Calculations on GaBP2 (space group P3m1, #156) (ε_biax = +3% in the (0001) plane) with DFT-r2SCAN yield a cell volume per atom of 16.6 A^3/atom.
Calculations on B6As (space group R-3m, #166) with DFT-PBEsol yield a cell volume per atom of 9.2 A^3/atom.
With r2SCAN+rVV10, we obtain for MgPSe2S (space group C2/m, #12) a cell volume per atom of 23.0 A^3/atom.
With rev-vdW-DF2, we obtain for InSb3Te6 (space group R-3m, #166) a cell volume per atom of 32.3 A^3/atom.
Calculations on In6NP4As (space group P3m1, #156) (pressurized to 1 GPa) with optPBE-vdW yield a cell volume per atom of 25.1 A^3/atom.
Calculations on Sc2RhGeSi (space group C2/m) with DFT-r2SCAN yield a cell volume per atom of 17.4 A^3/atom.
With r2SCAN+rVV10, we obtain for SbNSe (space group P21/c) a cell volume per atom of 33.2 A^3/atom.
With PET-MAD-S 1.6 (machine-learned potential), we obtain for Rb2CaCdAs2 (space group P-4m2, #115) a cell volume per atom of 31.6 A^3/atom.
Calculations on TiGeO4 (space group Cmmm, #65) with r2SCAN+rVV10 yield a cell volume per atom of 9.8 A^3/atom.
Calculations on Ru2Si3 (space group P-3m1, #164) with DFT (LDA) yield a cell volume per atom of 13.8 A^3/atom. Experimentally, Ru2Si3 (P-4c2) has a volume of 13.47 Å³/atom (diffraction).
With DFT-HSE06, we obtain for SrCu2GeS2Se2 (space group C2, #5) a cell volume per atom of 22.9 A^3/atom.
With DFT-PBEsol, we obtain for ZrNbMo2Cr4C4 (space group I4mm, #107) (pressurized to 7.5 GPa) a cell volume per atom of 11.0 A^3/atom.
With DFT-r2SCAN, we obtain for Ag2AlSn3Ge3 (space group Imma, #74) a cell volume per atom of 25.1 A^3/atom.
Calculations on La2NiSnS6 (space group C2/m, #12) with r2SCAN+rVV10 yield a cell volume per atom of 22.5 A^3/atom.
With DFT-r2SCAN, we obtain for LaPdPtIn (space group P-3m1) a cell volume per atom of 22.1 A^3/atom.
With DFT-r2SCAN, we obtain for Sr4YIn5 (space group P4/mmm, #123) a cell volume per atom of 31.8 A^3/atom.
Calculations on LaAu3Sn (space group Cmcm, #63) with DFT-r2SCAN yield a cell volume per atom of 23.4 A^3/atom.
With r2SCAN+rVV10, we obtain for Al2PSb (space group R3m) (-3% biaxial strain in the (10-10) plane) a cell volume per atom of 23.6 A^3/atom.
Calculations on η-AuSn4 (space group Ccce) (+1.5% uniaxial strain along [100]) with MACE-MPA-0 (machine-learned potential) yield a cell volume per atom of 26.3 A^3/atom. In the lab, unstrained AuSn4 (Aea2) shows a volume of 24.84 Å³/atom (diffraction).
Calculations on Y5NiIn2 (space group Pbam) with DFT-r2SCAN yield a cell volume per atom of 26.8 A^3/atom.
With DFT-r2SCAN, we obtain for Ti6CoRh5 (space group Cmmm, #65) a cell volume per atom of 14.5 A^3/atom.
With PET-MAD-S 1.6 (machine-learned potential), we obtain for BaMgAg2Al2 (space group P-3m1, #164) a cell volume per atom of 23.9 A^3/atom.
With DFT-HSE06, we obtain for Yb2Ni12P7 (space group P-6, #174) a cell volume per atom of 12.1 A^3/atom. As measured, it has a volume of 12.36 Å³/atom (diffraction).
With DFT-r2SCAN, we obtain for hieratite (K2SiF6) a cell volume per atom of 14.4 A^3/atom. In experiments on it, the volume is 14.47 Å³/atom (diffraction).